First-principles data

AuCN (P6mm) by HSE06 -> theoretical smallest direct gap 2.02 eV, theoretical Eg (with SOC) 1.41 eV, theoretical smallest same-k valence-to-conduction gap with SOC 1.75 eV
AlAs(110)/ZnSe(110) heterointerface by r2SCAN+rVV10 with HSE06 band edges -> valence band offset Ev(AlAs) − Ev(ZnSe) 0.566 eV, conduction band offset Ec(AlAs) − Ec(ZnSe) 0.205 eV [expt.: the interface of ZnSe with AlAs: valence band offset 0.4 eV (AlAs's edge is the higher)]
Mg₄SSe₂Te (Pmm2) by HSE06 -> theoretical lowest direct band-gap energy E_dir 2.858 eV
CdCl₆InPu (P3̄1c) by r2SCAN+U -> E above hull 38 meV per atom, mass density 3.92 g/cm3
Bi₃Pt₂Sr₃ (Cmcm) by r2SCAN+rVV10 -> real dielectric function ε1(633 nm) 4.1, imaginary permittivity ε″ at 633 nm 14
CaF₂ (Fm3̄m), La at the Ca position next to a H interstitial defect by HSE06 (remark: La_Ca–H_i(+2) is lower with its parts further apart) -> binding energy of the complex (La_Ca⁺¹ + Hᵢ⁺¹ → (La_Ca-Hᵢ)⁺², energy released on pairing) -1.26 eV
Ge(SeO3)2 (P21/c), (001) surface, ending in O over Se, from the bulk band edges by HSE06 -> E_vac − E_VBM 8.08 eV
β-Li₂O₄S by r²SCAN -> cell volume per atom 11.7 Å^3/atom [expt.: volume 11.70 Å³/atom (diffraction)]
Ge₂Mn₆P (P6̄2m) by r²SCAN -> log-log slope of magnetic moment versus volume 0.57, bulk modulus (K) 141 GPa
La0.2Ca0.8Mg2Ni9 (R-3m), random alloy by r²SCAN -> cell volume per atom 13.1 Å^3/atom
Fe₈Sn (001) (I4/mmm), 5.3 Å film by PBEsol+DMFT -> highest long-lived on-site d-electron moment in the paramagnetic (PM) phase 2.443 μ_B, max. d-shell μ_inst 2.689 μ_B
AgPS₄Zn (Pna2₁) by r2SCAN with HSE06 band edges -> p-type doping limit above the VBM 0.43 eV, EC − EF at the n-type dopability limit 1.76 eV
hexagonal CdSe(0001)B/GaSb(111)A heterointerface by r2SCAN+rVV10 with HSE06 band edges -> valence band offset Ev(CdSe) − Ev(GaSb) -1.62 eV, conduction band offset Ec(CdSe) − Ec(GaSb) -0.78 eV
AlSi₂Ti₂ (Immm) by MACE-MPA-0 (machine-learned potential) (remark: without LO-TO splitting) -> highest-frequency Γ mode without LO–TO splitting 470 1/cm
B₂Ir₂Y (010) (Fddd), 6.9 Å film by HSE06 -> WF 4.73 eV
α-S₃Tb₂, H interstitial defect, in the growth that favours it most by r2SCAN with HSE06 band edges -> formation energy E_f of the defect with charge +1 for a Fermi level at the top of the valence band 0.09 eV, formation energy E_f of the defect with charge -1 for a Fermi level at the top of the valence band 2.39 eV